SnMn2CaO6 (R3, rhombohedral) by r2SCAN+U → compression modulus 148 GPa
NaMnF3 (Pnma) by r2SCAN+D4 → compression modulus 68 GPa
Bi3LaSr3 (P2_13, cubic) by r2SCAN+rVV10 → compression modulus 38 GPa
CePO4 (P2_1/c, monoclinic) by PBE+D3 → compression modulus 112 GPa [lab value: bulk modulus = 121 GPa (polycrystal)]
SnPdPr (P-62m, hexagonal) by r2SCAN → compression modulus 93 GPa
Ti6O (Cmmm) by r2SCAN → compression modulus 134 GPa
Ru2NbTi (Fm-3m, cubic) by r2SCAN → compression modulus 240 GPa
Ga2InTe3 (C2/m, monoclinic) by r2SCAN+rVV10 → compression modulus 22 GPa
Al2Cu3Pt3 (Pmmm, orthorhombic) by PBEsol → compression modulus 202 GPa
C12H8AgN2O4 (P21/c) by r2SCAN+rVV10 → compression modulus 22 GPa
Al3In2RhLa3 (P-62m, hexagonal) by r2SCAN → compression modulus 66 GPa
AlIrTiMg (F-43m, cubic) by r2SCAN → compression modulus 161 GPa
In3AuCu2Ni3Pd3 (P-1, triclinic) by PBEsol → compression modulus 165 GPa
TaRu3 (Pm-3m), on the lattice of VRu3 by r2SCAN → compression modulus 414 GPa
InMoTiC (P6_3mc, hexagonal) by r2SCAN → compression modulus 163 GPa
Ga7AuLa2 (P4mm, tetragonal) by r2SCAN → compression modulus 80 GPa